{"formula": "U3TiGe5", "sg": "P63/mcm", "xc": "DFT-r2SCAN", "largest local moment [μB]": 2.09, "magnetization [T]": 0.14, "absolute value of the spin polarization at EF [%]": 30, "energetic preference for ferromagnetism over the lowest-lying alternative ordering [meV per magnetic atom]": -31}
{"formula": "MoW2", "sg": "Immm", "xc": "PET-OMat-S (machine-learned potential)", "atomic volume [A^3/atom]": 16.4}
{"formula": "(11-20)-oriented Ge2SiC surface", "sg": "P3m1, no. 156", "case": "t_film = 3.5 Å", "xc": "DFT-PBEsol", "density of electronic states g(E) within roughly 0.2 eV on either side of the Fermi level [states/eV per atom]": 0.136}
{"formula": "CoNiCu2Al4", "sg": "P4/mmm", "case": "1 + 1 superlattice", "xc": "DFT-r2SCAN", "remark": "doubtful: it includes the strain energy of another functional's geometry", "heat of formation [eV per atom]": -0.45}
{"formula": "CsAg2I3", "sg": "Cmcm", "experiment": "CsAg2I3 (Pnma): volume 39.52 Å³/atom (diffraction)", "xc": "r2SCAN+rVV10", "atomic volume [A^3/atom]": 39.0}
{"formula": "Y2ScAlN4", "sg": "R-3m", "xc": "DFT (LDA)", "atomic volume [A^3/atom]": 11.7}
{"formula": "VRb2Cl6", "sg": "I4/mmm, no. 139", "xc": "r2SCAN+U+rVV10", "remark": "the magnetic order is undecided", "magnetic moment [μB/atom]": 0.11}
{"formula": "PtLaSb", "sg": "P63mc, no. 186", "case": "compare: elements", "xc": "RPBE", "RPBE equilibrium volume [A^3/atom]": 26.27, "energy of formation E_f at the RPBE level [eV per atom]": -1.177}